## LuBi3As4O16 in P-4m2, #115
r2SCAN meta-GGA results
volume: 14 Å3/atom

## Na2GeTeO6 in R3
HSE06 hybrid DFT results
theoretical E_g^dir: 5.18 eV
crystal density: 4.72 g/cm^3
decomposition energy ΔE_d (compound minus competing phases): -47 meV per atom

## LiTe2Cl3 in C2/m
r2SCAN+D4 results
volume: 27 Å3/atom

## K4SeS in I41/amd, #141
an independent-particle absorption spectrum (r2SCAN, shifted to HSE06's gap) results
optical anisotropy Δn (589 nm): 0.000
n(589 nm): 1.86
theoretical absorption onset offset E_onset − E_g: 0.17 eV

## Tl2AgCuI4 in I-42m
r2SCAN meta-GGA results
remark: without LO-TO splitting
highest phonon wavenumber at q = 0 (without LO–TO splitting): 141 1/cm

## CsRbPb2F6 in Pmc21
r2SCAN meta-GGA results
enthalpy of formation: -2.7 eV atom⁻¹

## Na2Y2SnTe5 in R3m
r2SCAN meta-GGA results
crystal density: 5.05 g/cm^3
decomposition energy ΔE_d (compound minus competing phases): 14 meV per atom
cohesive energy E_c: 3.81 eV atom⁻¹

## MnTiI2Cl2 in P2/m
r2SCAN+U+rVV10 results
largest atomic magnetic moment: 4.46 Bohr magnetons
saturation magnetic polarisation J_s: 0.00 T
magnetic energy difference ΔE = E_other − E_FM (lowest-energy other order): -11 meV per magnetic atom

## Mn2NaF5 in P-42m, #111
r2SCAN meta-GGA results
degree of spin polarisation of a current flowing in the best direction: 0.0 %
max. AM spin splitting: 0.00 eV
avg. altermagnetic splitting ΔE_avg: 0.000 eV
energy by which the lowest altermagnetic ordering is favored over its best non-AM competitor: -0.3 meV per magnetic atom

## LiI in Fm-3m, #225, uniaxial [001] strain of +2%, laterally clamped
MACE-MPA-0 (machine-learned potential) results
elastic strain energy: 0.967 meV per atom
σ_uniaxial (tensile > 0): 0.534 GPa

## Ni9Ti2Hf in R-3m, #166
r2SCAN meta-GGA results
volume: 12 Å3/atom

## D022 Ga3Ta
PET-OMAD-S (machine-learned potential) results
remark: without LO-TO splitting
highest phonon wavenumber at q = 0 (without LO–TO splitting): 218 1/cm

## Sn2Co4FeMn in P4/mmm, #123
r2SCAN meta-GGA results
largest atomic magnetic moment: 3.50 Bohr magnetons
saturation magnetic polarisation J_s: 1.22 T
magnitude of the spin polarization at the Fermi level: 77 %
magnetic energy difference ΔE = E_other − E_FM (lowest-energy other order): 118 meV per magnetic atom

## V2KCsCl6 in P63/mmc, #194
r2SCAN+rVV10 results
enthalpy of formation: -2.0 eV atom⁻¹

## Sr2ZnP2 in Cmc21
DFT (PBE) results
enthalpy of formation: -1.0 eV atom⁻¹

## Zn2(NH2)F3 in C2
r2SCAN+rVV10 results
lowest optical phonon frequency at Γ: 72 1/cm
highest phonon frequency at Γ with the non-analytical term correction: 3520 1/cm
average frequency of the IR-active modes: 104 1/cm

## IrFe2MnSi2 in P-3m1, #164
DFT (PBE) results
volume: 12 Å3/atom

## CdZn(OH)4 in P-3m1
r2SCAN+rVV10 results
magnetic moment: 0.0 Bohr magnetons per atom

## C15 Mo2Zr
PET-OMat-S (machine-learned potential) results
volume: 18 Å3/atom
measured: volume 18.15 Å³/atom (diffraction)

## CuS in F-43m
r2SCAN meta-GGA results
crystal density: 4.61 g/cm^3
decomposition energy ΔE_d (compound minus competing phases): 15 meV per atom
cohesive energy E_c: 3.70 eV atom⁻¹
density of states at the Fermi level: 0.82 per eV per atom
measured: CuS (P63/mmc): cohesive energy 670.2 kJ/mol (298 K); CuS (hexagonal, P63/mmc): density 4.6 g/cm³ (298 K)

## NaIr2Si2 in I4/mmm
DFT (PBEsol) results
enthalpy of formation: -0.6 eV atom⁻¹

## Ge3Si7 in Cm, #8, [001]–[010] shear strain: +1.5%
SevenNet-0 (machine-learned potential) results
elastic strain energy: 0.521 meV per atom
shear component of the stress tensor: 0.523 GPa

## TlKTe2 in I-4, #82
DFT (PBEsol) results
magnetic moment: 0.0 Bohr magnetons per atom

## Rb2GeBr6 in P-3m1, #164
r2SCAN+rVV10 results
enthalpy of formation: -1.2 eV atom⁻¹